With r2SCAN+rVV10, we obtain for Cs4LaAc3S8 (R-3m) a conduction-band density-of-states effective mass of 1.2 m_e, a CB effective density of states at 300 K of 3.2e+19 cm⁻³, an energy separation to the next conduction band of 0.00 eV, an effective mass (holes) of 2.0 m_e, a valence-band density-of-states effective mass of 6.6 m_e and an effective valence band density of states (300 K) of 4.3e+20 cm⁻³.
Calculations on ordered GeTe0.2Se0.8 (31-2) (C2/m, monoclinic) (terminated by Ge5TeSe4 over Ge5TeSe4) with r2SCAN yield an outward relaxation of surface Ge atoms relative to the slab center of -0.07 Å, an outward relaxation of surface Se atoms relative to the slab center of 0.01 Å and an outward relaxation of surface Te atoms relative to the slab center of 0.26 Å.
With r2SCAN with spin–orbit coupling, we obtain for monoclinic chromic chloride a Cr orbital magnetic moment (spin quantization axis along b) of -0.017 μB.
With r2SCAN, we obtain for SrOs2B2 (Fddd, orthorhombic) a volume of 15 Å³/atom.
With r2SCAN, we obtain for KAgPtF6 (P312, trigonal) a median photon energy of the optical transitions of 7.508 eV.
With r2SCAN+rVV10 with HSE06 band edges, we obtain for H in an interstitial position in stibioclaudetite (SbAsO3) a zero-phonon transition energy for hole capture by the q = -1 defect of 2.93 eV, a structural relaxation energy after a defect of charge -1 captures a hole of 1.82 eV, a peak emission energy E_em for hole capture at charge -1 (if radiative) of 1.11 eV and a free-to-bound emission linewidth at 300 K (hole capture in charge state -1) of 0.75 eV.
Calculations on CsGdO2 (P63/mmc, hexagonal) with PBEsol yield an a-axis lattice constant of 3.560 Å, a lattice parameter c of 13.52 Å, a volumetric mass density of 7.210 g/cc, an average nearest-neighbour interatomic distance of 2.522 Å, a shortest Gd–neighbor distance in the first coordination shell of 2.347 Å and a maximum distance from Gd to its first-shell neighbors of 2.347 Å.
Calculations on TaMoAs2 (Imm2, orthorhombic) (+1% (100) biaxial strain) with PBEsol yield a room-temperature resistivity of 26 μΩ·cm.
Calculations on C2H2N4O12 (P21/c, monoclinic) (+2.4% (010) biaxial strain) with r2SCAN+D3(BJ) yield a strain energy E_s of 0.683 meV atom⁻¹ and an avg. in-plane stress (+ = tension) of 0.370 GPa.
With HSE06, we obtain for CaBi2O4 (110) (C2/c, monoclinic) (terminated by Bi over CaO3, from the bulk band edges) a surface ionization energy of 5.4 eV.
Calculations on ThSe2I2 (P-1, triclinic) with r2SCAN+rVV10 yield a volume of 37 Å³/atom.
With r2SCAN+U, we obtain for Ag3Cr(PO4)2 (C2/m, monoclinic) an E_hull of 3 meV atom⁻¹ and a volumetric mass density of 5.66 g/cc.
With HSE06, we obtain for Tl4Ta2S11 (P-1, triclinic) (geometry optimized at the r²SCAN+rVV10 level) a calculated bandgap of 2.1 eV.
Calculations on ordered Ga0.875Al0.125As (F-43m, cubic) with r2SCAN with HSE06 band edges yield a p-type limit of E_F − E_V of -0.66 eV and an n-type pinning energy below the conduction band minimum of -0.31 eV.
With r2SCAN, we obtain for ZrMnP (Pnma) a zirconium 4d occupation number per atom of 3.3, a Zr 4d-band center vs. E_F (occupied states) of -2.91 eV, a manganese 3d occupation number per atom of 5.9, a Mn 3d-band center vs. E_F (occupied states) of -2.31 eV, a phosphorus 3p occupation number per atom of 3.8 and a P 3p-band center vs. E_F (occupied states) of -4.89 eV.
Calculations on Cr7Se8 (C2/m, monoclinic) with r2SCAN yield an elongation of the Wulff shape of 1.03, a Wulff shape flatness of 1.03, a proportion of the equilibrium particle surface occupied by the dominant facet type of 32 %, a weighted surface energy of the Wulff shape of 0.57 J m-2 and an E_f of a 5 nm nanoparticle of -0.670 eV atom⁻¹.
Calculations on ThH2Se (Pmmn, orthorhombic) with r2SCAN yield a valence-band separation E_v1 − E_v2 of 0.40 eV.
With r2SCAN, we obtain for TaVPt2 (Cmmm, orthorhombic) a V quadrupolar coupling magnitude of 1.88 MHz and a highest-frequency V NQR line of 0.389 MHz.
With PET-OMAD-S (machine-learned potential), we obtain for Mg2IrRhZn4 (Amm2, orthorhombic) a volume of 16 Å³/atom.
Calculations on RbBiSiS4 (P21/c, monoclinic) with r2SCAN+rVV10 yield a minimum Si–S interatomic distance of 2.11 Å, a minimum Bi–S interatomic distance of 2.76 Å and a minimum Rb–S interatomic distance of 3.32 Å.
With r2SCAN with HSE06 band edges, we obtain for F incorporated on the O sublattice in YAP (yttrium monoaluminate) (position 8d, fractional coordinates 0.21, 0.54, 0.71, growth limit with the lowest E_form for this defect) a defect formation energy at mid-gap of 0.08 eV.
Calculations on dialuminum triselenide (I41md, tetragonal) with PBEsol yield a volume of 27 Å³/atom. As measured, Al2Se3 (Cc) has a volume of 24.63 Å³/atom (diffraction).
With PBEsol, we obtain for PtCu5 (P2/m, monoclinic) an incompressibility of 187 GPa.
With r2SCAN with HSE06 band edges, we obtain for La incorporated on the Sr sublattice in BaSrZn2O2Se2 (P3m1, trigonal) an ε(+/0) − E_v of 3.11 eV and an E_c − ε(+/0) of 0.03 eV.
Calculations on BiCu3Ni4O12 (Im-3) with r2SCAN+U yield a reflectance at 450 nm of 27 %, a reflectance at 550 nm of 28 %, a reflectance at 633 nm of 32 % and a reflectance at 650 nm of 32 %.
With r2SCAN, we obtain for half-Heusler HfNiSi an incompressibility of 166 GPa.
Calculations on LiEr3Hg2 (Cmmm) with r2SCAN yield a volume of 24 Å³/atom.
Calculations on Ba2PdAuP2 (Amm2, orthorhombic) with r2SCAN yield an a-axis lattice constant of 9.375 Å, a b of 4.307 Å, a lattice parameter c of 7.461 Å, a volumetric mass density of 7.055 g/cc, an average nearest-neighbour interatomic distance of 2.776 Å and an average distance d_avg from Au to the 3 nearest atoms of 2.487 Å.
With r2SCAN, we obtain for MgZrCoRh (F-43m, cubic) a Zr 4d projected DOS at the Fermi level (states/eV per Zr atom) of 0.50, a Co 3d projected DOS at the Fermi level (states/eV per Co atom) of 0.28 and a Rh 4d projected DOS at the Fermi level (states/eV per Rh atom) of 0.25.
Calculations on TlPaTeO6 (P-31c) with r2SCAN yield an oxygen 2p occupation number per atom of 4.8 and a VBM-referenced center of mass of the occupied O 2p partial DOS of -2.54 eV.
Calculations on InGa5BAs7 (R3m, rhombohedral) (+3% uniaxial deformation along [0001], cell otherwise fixed) with PBEsol yield a lowest ω_opt(Γ) (< 0 if imaginary) of 32.63 cm^-1.
Calculations on Ca2ZnPN (P21/m, monoclinic) with r2SCAN with spin–orbit coupling yield a relaxation-time-normalized electrical conductivity of the undoped crystal along its most conductive axis at 600 K of 0.00031 ×10¹⁸ per Ω m s, a relaxation-time-normalized electrical conductivity of the undoped crystal along its most conductive axis at 900 K of 0.025 ×10¹⁸ per Ω m s, a second-largest principal value of intrinsic σ/τ at 600 K of 5.9e-05 ×10¹⁸ per Ω m s, a second-largest principal value of intrinsic σ/τ at 900 K of 0.0045 ×10¹⁸ per Ω m s, an undoped σ/τ along the least conducting axis at 600 K of 4.4e-05 ×10¹⁸ per Ω m s and an undoped σ/τ along the least conducting axis at 900 K of 0.0032 ×10¹⁸ per Ω m s.